Simulation summary

With HSE06, we obtain for LaU2O6 (No. 4) a computed direct band gap of 1.82 eV.

With HSE06, we obtain for BaZr4N6 (No. 63) a computed direct band gap of 1.26 eV and a computed band gap with SOC of 1.25 eV.

Calculations on BiIn3S6 (C2/m) with HSE06 yield a computed direct band gap of 2.10 eV.

With HSE06, we obtain for CuAlTeSe (No. 9) a computed direct band gap of 2.18 eV, a computed band gap with SOC of 2.07 eV, a crystal density of 5.00 g/cm3 and a ΔE vs. competing phases of 16 meV/atom.

Calculations on FeScO2Br2 (No. 25) with HSE06 yield a computed direct band gap of 2.80 eV.

Calculations on RbNa3Ag2Sb2 (Pm) with HSE06 yield a computed direct band gap of 1.32 eV, a computed band gap with SOC of 0.93 eV and a computed smallest direct gap including spin–orbit coupling (SOC) of 1.17 eV.

With HSE06, we obtain for CuPS (No. 60) a computed direct band gap of 1.80 eV.

Calculations on strontium nitride fluoride (No. 141) with HSE06 yield a computed direct band gap of 2.09 eV and a computed band gap with SOC of 2.00 eV.

With HSE06, we obtain for BaTiV2O8 (No. 12) a computed direct band gap of 3.93 eV and a computed band gap with SOC of 3.86 eV.

With HSE06, we obtain for Ba2HoRuO6 (Fm-3m) (remark: 4f levels left out) a computed direct band gap of 2.36 eV.

With HSE06, we obtain for C18H18O (P21) a computed direct band gap of 3.57 eV and a computed band gap with SOC of 3.49 eV.

Calculations on C12H16N2O6S2 (P21/c) with HSE06 yield a computed direct band gap of 3.80 eV and a computed band gap with SOC of 3.80 eV.

With HSE06, we obtain for Ni6O7 (P-1) a computed direct band gap of 2.14 eV, a crystal density of 6.25 g/cm3 and a ΔE vs. competing phases of 71 meV/atom.

With HSE06, we obtain for SbTeSe (C2/m) a computed direct band gap of 0.72 eV.

With r²SCAN, we obtain for InTa3N6 (No. 12) a computed direct band gap of 1.05 eV.

Calculations on Co3W(PO4)6 (No. 1) with HSE06 yield a computed direct band gap of 0.43 eV.

With r2SCAN+U, we obtain for chromium tantalate (No. 10) a computed direct band gap of 1.89 eV. Experimentally, CrTaO4 (alloy, P42/mnm) has a band gap of 2.82 eV (UV-vis diffuse reflectance).

With GW (G0W0 from r2SCAN), we obtain for Y3ScO6 (No. 148) a computed direct band gap of 6.80 eV, a Z_VBM of 0.77, a CBM quasiparticle weight Z of 0.84, a computed band gap with SOC of 6.79 eV and a computed smallest direct gap including spin–orbit coupling (SOC) of 6.79 eV.

Calculations on Zn3Mn5O8 (No. 217) with r2SCANh yield a computed direct band gap of 1.34 eV, a crystal density of 4.96 g/cm3 and a ΔE vs. competing phases of 15 meV/atom.

With PBE0, we obtain for α-copper(I) thiocyanate (geometry optimized with r2SCAN) a computed direct band gap of 4.47 eV. When CuSCN (rhombohedral beta-CuSCN, R3m) is measured, the smallest direct gap is 3.84 eV (film, UV-vis absorption).

Calculations on magnesium iron hydride (No. 225) with r²SCAN yield a computed direct band gap of 2.48 eV.

With HSE06, we obtain for C22H28K2O14 (No. 2) a computed direct band gap of 3.95 eV and a computed band gap with SOC of 3.95 eV.

Calculations on Rb2NaMnF6 (No. 139) with HSE06 yield a computed direct band gap of 3.58 eV.

With r²SCAN, we obtain for ZnZr2F11 (C2/c) a computed direct band gap of 0.89 eV.

With r²SCAN, we obtain for EuFeOSe (No. 36) a computed direct band gap of 0.35 eV.

Calculations on C4H4AgN3O2 (No. 29) with HSE06 yield a computed direct band gap of 5.21 eV and a computed band gap with SOC of 5.14 eV.

With BLYP, we obtain for Ag7PbP3S12 (No. 14) (remark: it relaxed far from the starting structure) a computed direct band gap of 1.55 eV.

Calculations on K4Er(P3O9)2Cl·3H2O (No. 176) with HSE06 (remark: 4f levels left out) yield a computed direct band gap of 6.49 eV.

Calculations on RbPb2LaCl8 (No. 47) with r2SCAN+rVV10 yield a computed direct band gap of 3.76 eV and a computed band gap with SOC of 3.29 eV.

With HSE06, we obtain for Ga4SnSe7 (No. 7) a computed direct band gap of 2.72 eV, a computed band gap with SOC of 2.59 eV and a computed smallest direct gap including spin–orbit coupling (SOC) of 2.62 eV. In experiments on Ga4SnSe7 (Pc), the band gap is 2.55 eV.

With G0W0 from r2SCAN, plus r2SCAN's shift by spin-orbit coupling, we obtain for RbBiGeS4 (P21/c) (on the r2SCAN+rVV10 structure) a computed direct band gap of 2.70 eV.

Calculations on B1 rubidium fluoride with HSE06 yield a computed direct band gap of 7.78 eV and a computed band gap with SOC of 7.64 eV. As measured, it has a band gap of 10.3 eV and a band gap of 10.3 eV (NaCl structure).